formula  symmetry  case  functional  result  measured
monoclinic CaMn5Cl12  C2/m  -  r2SCAN+U+rVV10  other spins edge below the valence band top 0.02 eV; other spins edge above the conduction band bottom 0.17 eV  -
LiNbO3-type ZnSnO3  R3c  temperature: 300, mass of: Zn, mass: 6.9  Boltzmann equation in r2SCAN, with Zn's mass set to 6.9  mean lattice thermal conductivity at 300 K by the Boltzmann equation in r2SCAN, with one element's mass changed 11.97 W/(m K); lattice thermal conductivity in its best direction at 300 K by the Boltzmann equation in r2SCAN, with one element's mass changed 12.82 W/(m K); lattice thermal conductivity in its worst direction at 300 K by the Boltzmann equation in r2SCAN, with one element's mass changed 11.54 W/(m K); ratio of the best direction's lattice thermal conductivity to the worst's at 300 K by the Boltzmann equation in r2SCAN, with one element's mass changed 1.11; mean lattice thermal conductivity with one isotope of each element at 300 K by the Boltzmann equation in r2SCAN, with one element's mass changed 12.16 W/(m K); mean width of the phonons, as a share of their frequency, at 300 K by the Boltzmann equation in r2SCAN, with one element's mass changed 1.85 %  -
tetragonal Au2Bi  I4/mmm  -  r2SCAN meta-GGA  states at Fermi level with spin-orbit coupling 0.38 per eV per atom  -
tetragonal TaAgAu2  P4/mmm  -  r2SCAN meta-GGA  states at the Fermi level per eV per atom of its element (Ta 5d) 1.17; states at the Fermi level per eV per atom of its element (Ag 4d) 0.049; states at the Fermi level per eV per atom of its element (Au 5d) 0.15  -
cubic praseodymium arsenide  Fm-3m  -  MS2  volume 27.4 Å³/atom  volume 26.96 Å³/atom (diffraction)
trigonal AlHTe  P3m1  -  r2SCAN+rVV10  magnetic moment 0.00 μB/atom  -
tetragonal YbRu2Si2  I4/mmm  -  r2SCAN meta-GGA  resistivity times mean free path along worst axis 22.4 ×10⁻¹⁶ Ω m²  -
C26H36Cd2N2Se6  P-1  -  r2SCAN+rVV10  formation energy -0.06 eV/atom  -